Calculated properties

With mTASK, we obtain for ScY₂N₃ (Immm) (remark: doubtful) a conduction-band effective mass of 0.26 m_e.

With r2SCAN+rVV10, we obtain for Cs₂LiPS₄ (P-1) a cell volume per atom of 27.8 Å^3/atom.

Calculations on Mg₃Hg₃Se₂Te₄ (P3m1) with DFT-r2SCAN (remark: without LO-TO splitting) yield an ω_max(Γ) of 300 cm-1.

Calculations on Ba₂Ag₂SeTeH₂ (P4mm) with PET-MAD-S 1.6+D3(BJ) (machine-learned potential) yield a cell volume per atom of 23.0 Å^3/atom.

With SevenNet-l3i5 (machine-learned potential), we obtain for TaTiPt₁₀ (C2/m) a minimum optical phonon frequency ω_min at the Γ point (imaginary modes negative) of 51.30 cm-1.

When NaZn4As3 (R-3m) is measured, the volume is 20.61 Å³/atom (200 K, diffraction). Calculations on NaZn₄As₃ (R-3m) with optB86b-vdW yield a cell volume per atom of 20.4 Å^3/atom.

Calculations on Al₃BP₃Sb (P3m1) (at 2 GPa) with DFT-PBEsol yield an a-axis lattice constant of 3.742 angstrom, a c lattice constant of 12.83 angstrom, a density of 3.271 g/cc, an average nearest-neighbor distance of 2.291 angstrom, a shortest P–neighbor distance in the first coordination shell of 2.222 angstrom and a longest center-to-vertex distance in the P coordination polyhedron of 2.364 angstrom.

Calculations on Sm₃Ga (Pm-3m) with DFT-r2SCAN yield an electron-phonon coupling strength of 1.53, a relative contribution of the three lowest phonon branches to λ of 46 %, a superconducting transition temperature neglecting 4f magnetic moments of 8.9 K, a superconducting critical temperature T_c in anisotropic theory with 4f magnetism ignored of 9.1 K, a T_c (McMillan, no 4f moments) of 8.3 K and an Allen–Dynes T_c neglecting 4f magnetic moments of 9.2 K.

Calculations on SrSn(PO₄)₂ (C2/c) with DFT-r2SCAN yield a V_zz(P) of -3.03 ×10²¹ V/m² and a P-site field-gradient asymmetry parameter of 0.08.

With r2SCAN + spin-orbit coupling, we obtain for Ta₂NbFe₃ (P4/mmm) a μ_orb of Nb (spins ∥ a) of -0.009 Bohr magnetons.

Calculations on Th₂AsBr₂ (P-3m1) with r2SCAN+rVV10 yield a calculated electronic band gap of 0.00 eV.

Calculations on Sn₂GePb₅ (Pm) with DFT-r2SCAN yield a minimum optical phonon frequency ω_min at the Γ point (imaginary modes negative) of 10.06 cm-1.

With r2SCAN+rVV10, we obtain for Au(NO₂)(NO₃)₄ (P2₁/c) a calculated electronic band gap of 2.38 eV.

Calculations on Pt₃Ag₇ (C2/m) (-0.75% biaxial strain in the (001) plane) with PET-OMAD-S (machine-learned potential) yield a strain-induced change in total energy of 1.109 meV atom⁻¹ and a mean biaxial stress (tension positive) of -1.497 GPa.

With r2SCAN+rVV10 with HSE06 band edges, we obtain for O on Cl's site in ScOCl (Pmmn) (in the growth that favours it most) a ΔH_f (E_F = E_VBM + E_g/2) of 1.22 eV.

Calculations on CaScMg₂Au₄ (R-3m) with DFT-r2SCAN yield a real part of the relative permittivity at 633 nm of -11 and an imaginary dielectric function ε_2(633 nm) of 7.1.